r²SCAN gives Zr4NbZn5 (P4/mmm, tetragonal) a distance between the nearest niobium and zinc atoms of 2.77 Å and a distance between the nearest zirconium and zinc atoms of 2.87 Å.
CCSD(T) embedded in RPA+ predicts that K migration by the interstitial mechanism in Si2N2O (orthorhombic, charge +1) (remark: this method missed its lab check) has an Em along [0 0 1] of 0.92 eV.
HSE gives GeSb2O5 (C2/c, monoclinic) a calculated minimum vertical gap between the valence and conduction bands of 3.97 eV, a calculated band gap with SOC of 3.74 eV, a D_calc of 5.39 g/cm3 and an energy relative to the most stable decomposition products of 48 meV/atom.
r²SCAN predicts that a neutral N vacancy in MgAl2N2 (R-3m) has a total magnetic moment difference (cell with one vacancy minus perfect cell) of 0.00 μ_B.
GGA-PBEsol gives RbCuSi2 (P42/mmc) (remark: doubtful: it relaxed to a cell whose proportions differ from the given one's by over 8%) a softest optical mode frequency at q = 0 (negative if unstable) of -70.10 cm^-1.
r²SCAN gives a configurationally random alloy of Al0.746Co0.254 (Fm-3m, cubic) (remark: The cell didn't keep the structure that is given, since its atoms moved up to 2.0 Å from their sites and it was strained by 9%, so its values are those of a distorted form) a mean magnitude of ms(Co) inside atomic spheres of 0.33 μ_B.
r2SCAN with HSE06 band edges gives a B_{S} center in chalcopyrite CuBS2 (growth conditions most conducive to defect formation) a defect formation enthalpy with the Fermi energy at midgap of 2.55 eV.
SCAN0 predicts that AsSe (P2_1/c, monoclinic) (uniaxial strain ε = -2% along [010]) has a calculated band-gap energy of 2.55 eV. As measured, unstrained AsSe (amorphous) has an optical gap of 2.0 eV (approximate).
r2SCAN+rVV10 predicts that CrAmO6 (C2) has a hull distance of 93 meV/atom, a cohesive energy Ec of 4.89 eV/atom, a D_calc of 5.97 g/cm3 and a formation enthalpy with spin-orbit coupling of -2.027 eV/atom.
r2SCAN+rVV10 gives CsTlNbBr6 (C2/c, monoclinic) a calculated band-gap energy of 0.39 eV.
r²SCAN predicts that Sr2NiZn3 (Pmm2, orthorhombic) has an unscreened free-electron (Drude) plasma energy of 5.08 eV, a smallest principal value of unscreened ħω_p of 4.33 eV, a lowest plasmon energy of 5.28 eV, a plasmonic quality factor −ε1/ε2 at 633 nm of 0.94, a solar energy absorption of an opaque layer of 31 % and a luminous transmittance of a 10 nm thick film of 38 %.
r2SCAN+rVV10 predicts that Y6Te5S (C2/m) has an average Bader charge of Y of 1.61 e, an average Bader charge of Te of -1.48 e and an average Bader charge of S of -2.25 e.
r²SCAN predicts that Na2CaP2O7 (P-1) has an ε_inf of 2.39, an ionic dielectric constant of 4.33, a refractive index of 1.55, an optical birefringence of 0.022, a reflectivity below the band gap of 0.046 and an αel of 11.9 Å³ per formula unit.
HSE gives CoPO4 (Pna2_1, orthorhombic) a largest unsigned sphere-projected magnetic moment among cobalt sites of 2.97 μ_B and a largest unsigned sphere-projected magnetic moment among oxygen sites of 0.14 μ_B. As measured, CoPO4 (Pnma) has an ordered moment of 3.1 μB (for Co, neutron powder diffraction).
WC predicts that the (100) surface of BeZnS2 (Pna21) (15.5 Å film) has a surface IP of 6.26 eV.
r²SCAN predicts that MgTi2Co2 (P4/mbm) has a V/N of 14.4 Å3/atom.
r2SCAN+rVV10 gives CuSe2O5(100) surface (C2/c, monoclinic) (Se-terminated, with 2 O beneath, from the bulk band edges) a surface IP of 5.88 eV.
r²SCAN predicts that Au2CuGa (Amm2, orthorhombic) has a CIELAB lightness L* of 86, a CIELAB a* of 0.00, a color parameter b* of 8 and a C* of 8.
r2SCAN+rVV10 predicts that C10H8CuN2O6V2 (P-1, triclinic) has an elastic stiffness constant C24 of 2.6 GPa, an elastic stiffness constant C25 of 6.7 GPa, an elastic stiffness constant C26 of -3.5 GPa, an elastic stiffness constant C34 of 2.4 GPa, an elastic stiffness constant C35 of 10.1 GPa and an elastic stiffness constant C36 of 5.3 GPa.
r2SCAN+rVV10 gives FeSc2TaS6 (I41/amd) a net magnetic moment μ of 0.00 μB/atom.
r²SCAN gives YPdGe2 (Immm, orthorhombic) a Vzz at the Pd nucleus of 3.63 ×10²¹ V/m², a Pd-site field-gradient asymmetry parameter of 0.68, an absolute value of the nuclear quadrupole coupling constant of palladium of 57.9 MHz and a Pd NQR frequency ν_NQR (highest line) of 16.2 MHz.
r²SCAN predicts that Hf4SnAsN2 (P-6m2, hexagonal) has an elastic stiffness constant C11 of 269 GPa, an elastic stiffness constant C12 of 107 GPa, an elastic stiffness constant C13 of 125 GPa, an elastic stiffness constant C33 of 305 GPa and an elastic stiffness constant C44 of 121 GPa.
r2SCAN with HSE06 band edges predicts that O vacancy in Cd4Al6MoO16 (I-43m) (site 24g at 0.14 0.14 0.57, in the growth that favours it most) (remark: further charges may be stable) has a formation energy (charge +2, Fermi level at VBM) of -3.14 eV, a formation energy (charge +1, Fermi level at VBM) of -0.24 eV and a formation energy (charge 0, Fermi level at VBM) of 2.95 eV.
r²SCAN gives 4H-SiC(000-1) covered by V2Ga5 a specific interfacial energy of 1.71 J/m^2.